Calculated properties

When wolframite-type GaTaO4 [P2/c] (+2.4% biaxial strain in the (001) plane, other dimensions held) is calculated with MACE-MPA-0+D3(BJ) (machine-learned potential) (remark: without LO-TO splitting), the highest optical phonon frequency at Γ is 763 1/cm.

We ran r2SCAN meta-GGA on MnCu<sub>3</sub>Se<sub>4</sub> [I-42m] (remark: without LO-TO splitting) and found that its highest optical phonon frequency at Γ is 248 1/cm.

We ran r2SCAN+U on Cr<sub>4</sub>OF<sub>11</sub> [P1] (remark: without LO-TO splitting) and found that its highest optical phonon frequency at Γ is 653 1/cm.

When TaBa<sub>3</sub>NaO<sub>6</sub> [R-3c] is calculated with r2SCAN meta-GGA (remark: without LO-TO splitting), the highest optical phonon frequency at Γ is 697 1/cm.

When MoGaO<sub>4</sub>F [P4/nmm] is calculated with HSE06 hybrid DFT (remark: without LO-TO splitting), the highest optical phonon frequency at Γ is 1030 1/cm.

We ran r2SCAN meta-GGA on B1 CaO ((110)-plane biaxial strain: -1%) (remark: without LO-TO splitting) and found that its highest optical phonon frequency at Γ is 316 1/cm. As measured, unstrained CaO (Fm-3m) has a highest zone-centre phonon of 311 cm⁻¹.

We ran r2SCAN meta-GGA on MnLaAsO<sub>6</sub> [P312] (keeping the LaMnSbO<sub>6</sub> lattice) (remark: without LO-TO splitting) and found that its highest optical phonon frequency at Γ is 679 1/cm.

We ran r2SCAN meta-GGA on AuGeAs2 [C2/m] (at 5 GPa) (remark: without LO-TO splitting) and found that its highest optical phonon frequency at Γ is 249 1/cm.

When Tl3Ga3SeS2Te3 [P1] (at 2 GPa) is calculated with PET-OMAD-S+D3(BJ) (machine-learned potential) (remark: without LO-TO splitting), the highest optical phonon frequency at Γ is 321 1/cm.

When Rh<sub>2</sub>RuLaB [P4/mmm] is calculated with MACE-MPA-0 (machine-learned potential) (remark: without LO-TO splitting), the highest optical phonon frequency at Γ is 483 1/cm.

When Hg<sub>4</sub>Be<sub>2</sub>TeSe<sub>5</sub> [Cm] is calculated with r2SCAN meta-GGA (remark: without LO-TO splitting), the highest optical phonon frequency at Γ is 481 1/cm.

When Mo2Cu3Ni [P-6m2] is calculated with r2SCAN meta-GGA (remark: without LO-TO splitting), the highest optical phonon frequency at Γ is 269 1/cm.

We ran r2SCAN meta-GGA on SrHg3Ga [I4mm] (remark: without LO-TO splitting) and found that its highest optical phonon frequency at Γ is 172 1/cm.

When InP [P4<sub>2</sub>/mnm] is calculated with HSE06 hybrid DFT (remark: without LO-TO splitting), the highest optical phonon frequency at Γ is 352 1/cm. As measured, InP (zinc blende, F-43m) has a highest zone-centre phonon of 302 cm⁻¹ (confocal micro-Raman).

We ran PET-OMAD-S+D3(BJ) (machine-learned potential) on SiTe [Cmc2<sub>1</sub>] (remark: doubtful: it relaxed to a cell whose proportions differ from the given one's by over 8%; without LO-TO splitting) and found that its highest optical phonon frequency at Γ is 522 1/cm.

We ran vdW-DF on ScSeF [C2/m] ((001)-plane biaxial strain: +2.25%) (remark: without LO-TO splitting) and found that its highest optical phonon frequency at Γ is 335 1/cm.

When InAuLaCa [F-43m] is calculated with MACE-MPA-0 (machine-learned potential) (remark: without LO-TO splitting), the highest optical phonon frequency at Γ is 150 1/cm.

When Ti3Pt3Pb2Si [P3m1] is calculated with PET-OMat-S (machine-learned potential) (remark: without LO-TO splitting), the highest optical phonon frequency at Γ is 319 1/cm.

We ran DFT (PBEsol) on CrFeCoSn [F-43m] (remark: doubtful; without LO-TO splitting) and found that its highest optical phonon frequency at Γ is 259 1/cm.

We ran DFT (PBEsol) on AlGa5N6 [R3] (remark: without LO-TO splitting) and found that its highest optical phonon frequency at Γ is 686 1/cm.

When TeO3 [Pnna] is calculated with DFT (PBEsol) (remark: without LO-TO splitting), the highest optical phonon frequency at Γ is 788 1/cm.

When β-BaP<sub>2</sub>O<sub>6</sub> is calculated with r2SCAN meta-GGA (remark: without LO-TO splitting), the highest optical phonon frequency at Γ is 1334 1/cm.

We ran HSE06+D3(BJ) on C10H4Br4N2 [Cc] (at 6 GPa) (remark: without LO-TO splitting) and found that its highest optical phonon frequency at Γ is 3294 1/cm.

We ran r2SCAN meta-GGA on Ag<sub>2</sub>SrSe<sub>2</sub> [P-3m1] (remark: without LO-TO splitting) and found that its highest optical phonon frequency at Γ is 165 1/cm.